Calculated properties

Crystal & Space group & Case & Method & Atomic volume [Å³ per atom] & observed \\
\hline
FeGeP2 & Pna21, No. 33 & - & r²SCAN & 19.3 & - \\
CmBO3 & Pna21, No. 33 & - & r²SCAN+rVV10 & 11.3 & - \\
Mg2SbN3 & C2/m & - & r²SCAN & 10.7 & - \\
Ge4SSe2Te & C2/m, No. 12 & - & GGA-PBEsol & 21.8 & - \\
KSmMo2O8 & I-4 & - & r²SCAN & 14.1 & - \\
AuInSe2 & I-42d, No. 122 & - & r²SCAN & 27.6 & - \\
PdTa2S6 & C2/m, No. 12 & - & GGA-PBEsol & 18.0 & volume 19.25 Å³/atom (diffraction) \\
Ag2HgSF2 & Cmcm, No. 63 & - & r²SCAN & 19.0 & - \\
Rb2ZrSnTe4 & C2/c, No. 15 & - & r²SCAN+rVV10 & 37.7 & - \\
WTcIr2 & Pmm2, No. 25 & - & r²SCAN & 14.5 & - \\
MgSn7 & I4/mmm, No. 139 & - & GGA-PBE & 27.2 & - \\
zinc oxide (ZnO) & F-43m, No. 216 & - & r²SCAN & 11.9 & ZnO (P63mc): volume 11.90 Å³/atom (298 K, diffraction) \\
diamond cubic Si & Fd-3m & at 6 GPa & PET-OMAD-S (machine-learned potential) & 18.9 & Si (Fd-3m) at ambient pressure: volume 20.02 Å³/atom (300 K, diffraction) \\
Hf2O & P-3m1, No. 164 & - & r²SCAN & 15.2 & - \\
SrSb2S4 & R-3m, No. 166 & - & r²SCAN+rVV10 & 25.3 & - \\
Pt2Pb & I-42d, No. 122 & - & r²SCAN+rVV10 & 18.6 & - \\
PbCdCl4 & I41/a & - & r²SCAN+rVV10 & 26.7 & - \\
cubic cadmium telluride & - & - & LAK & 37.5 & volume 34.01 Å³/atom (diffraction) \\
Li2BaPt & Pmmn, No. 59 & - & r²SCAN & 23.3 & - \\
PaNH2 & Fm-3m, No. 225 & - & r²SCAN & 8.7 & - \\
LiMnF4 & P21/c, No. 14 & - & r²SCAN & 10.9 & - \\
Mg4Rh7P6 & Im-3m, No. 229 & - & r²SCAN & 14.2 & volume 14.18 Å³/atom (diffraction) \\
AgMnFeCl6 & R3, No. 146 & - & r²SCAN+U+rVV10 & 22.2 & - \\
(PH3Cl)(ICl2) & P1, No. 1 & - & r²SCAN+D4 & 21.0 & - \\
olivine sodium manganese phosphate & Pnma, No. 62 & - & HSE & 11.9 & volume 11.46 Å³/atom (diffraction) \\
AgNiCrF6 & F-43m, No. 216 & - & r²SCAN+U & 13.1 & - \\
Na2AuBi & Cmcm, No. 63 & - & GGA-PBE & 27.6 & - \\
Pd & Fm-3m & at 20 GPa & GFN1-xTB (tight binding) & 14.3 & Pd (Fm-3m) at ambient pressure: volume 14.71 Å³/atom (diffraction) \\
Li2MgB2 & P-6m2, No. 187 & - & r²SCAN & 13.6 & - \\
lithium hexatitanate (Li2Ti6O13) & C2/m, No. 12 & - & r²SCAN+rVV10 & 12.3 & volume 12.32 Å³/atom (diffraction) \\
CoAl3Te & P4/nmm, No. 129 & - & r²SCAN+rVV10 & 19.5 & - \\
rock-salt rubidium bromide & Fm-3m, No. 225 & P = 4.5 GPa & rSCAN & 34.0 & RbBr (Fm-3m) at ambient pressure: volume 40.65 Å³/atom (diffraction) \\